Within r2SCAN+rVV10, monoclinic ErSmRb2S4 in P2/m is found to have a cell volume per atom of 27 A^3/atom.
monoclinic C6H4F2 in P2_1/c was studied in r2SCAN+rVV10, where its cell volume per atom equals 10 A^3/atom.
orthorhombic Mo3BN5 in Pbam was studied in r2SCAN, where its cell volume per atom equals 10 A^3/atom.
Within MACE-MPA-0 (machine-learned potential), hexagonal CuPtBa2Sb2 in P-6m2 is found to have a cell volume per atom of 30 A^3/atom.
trigonal La2S3 in P-3m1 was studied in PET-MAD-S 1.6 (machine-learned potential), where its cell volume per atom equals 27 A^3/atom. When La2S3 (Pnma) is measured, the volume is 25.78 Å³/atom (diffraction).
Within r2SCANh, monoclinic BeSe in C2/m is found to have a cell volume per atom of 19 A^3/atom.
Within r2SCAN, Sc4Mg3Cu in P4/mmm is found to have a cell volume per atom of 22 A^3/atom.
orthorhombic Co5Mg2P3 in Cmc2_1 was studied in r2SCAN, where its cell volume per atom equals 12 A^3/atom.
trigonal CdMg5S6 in P31m was studied in HSE06, where its cell volume per atom equals 23 A^3/atom.
Zr3Co3GaSi2 in P-62m was studied in r2SCAN, where its cell volume per atom equals 15 A^3/atom.
Within PBEsol, La4RhAu2In in R-3m is found to have a cell volume per atom of 26 A^3/atom.
monoclinic TiZr2Se6 in C2/m was studied in r2SCAN+rVV10, where its cell volume per atom equals 25 A^3/atom.
A random alloy of In0.5Dy0.5TaO4 in P2/c was studied in r2SCAN, where its cell volume per atom equals 12 A^3/atom.
Within r2SCAN, N-Nb2O5 in C2/m is found to have a cell volume per atom of 14 A^3/atom. When Nb2O5 (C2/c) is measured, the volume is 11.91 Å³/atom (diffraction).
monoclinic PdCoZr2 in C2/m was studied in r2SCAN, where its cell volume per atom equals 18 A^3/atom.
Within rev-vdW-DF2, BiTeS in C2/m is found to have a cell volume per atom of 31 A^3/atom.
Within r2SCAN, orthorhombic Pt2Y7Se2 in Imm2 is found to have a cell volume per atom of 26 A^3/atom.
Within r2SCAN, monoclinic Al2Zn2Mg7 in C2/m is found to have a cell volume per atom of 20 A^3/atom.
trigonal Al2FeMn4O in P-3m1 was studied in PBEsol, where its cell volume per atom equals 11 A^3/atom.
Within PBE, Ba2GaSe4 in P21/c is found to have a cell volume per atom of 32 A^3/atom.
monoclinic Al6Ga2N6AsP in Cm (+1% uniaxial deformation along [100]) was studied in PBEsol, where its cell volume per atom equals 13 A^3/atom.
hexagonal GaCsSiO4 in P6_3 was studied in r2SCAN, where its cell volume per atom equals 17 A^3/atom.
Within r2SCAN, tetragonal PtMgSrGe2 in I-4m2 (ε_biax = +1.5% in the (001) plane) is found to have a cell volume per atom of 21 A^3/atom.
Within r2SCAN, monoclinic PuNaRbO3 in P2_1/m is found to have a cell volume per atom of 18 A^3/atom.
cubic SnIr in Pm-3m was studied in PBEsol, where its cell volume per atom equals 17 A^3/atom. In the lab, SnIr (P63/mmc) shows a volume of 19.05 Å³/atom (diffraction).
monoclinic ZnNa3F6 in P2_1/c was studied in r2SCAN, where its cell volume per atom equals 12 A^3/atom.
defect chalcopyrite CdGa2Se4 in I-4 was studied in r2SCAN+rVV10, where its cell volume per atom equals 26 A^3/atom. When it is measured, the volume is 25.28 Å³/atom (diffraction).
Within r2SCAN+rVV10, triclinic Ba9Nb2OCN10 in P-1 is found to have a cell volume per atom of 20 A^3/atom. When Ba9Nb2OCN10 (P-1) is measured, the volume is 20.44 Å³/atom (diffraction).
Within optB88-vdW, tetragonal In2AuPt5 in I4/mmm is found to have a cell volume per atom of 17 A^3/atom.
hexagonal GaHoO3 in P6_3cm was studied in r2SCAN, where its cell volume per atom equals 12 A^3/atom.
HfTe in P-6m2 was studied in r2SCAN, where its cell volume per atom equals 23 A^3/atom.
Within r2SCAN+U, monoclinic FeNaRb2O4 in C2 is found to have a cell volume per atom of 18 A^3/atom.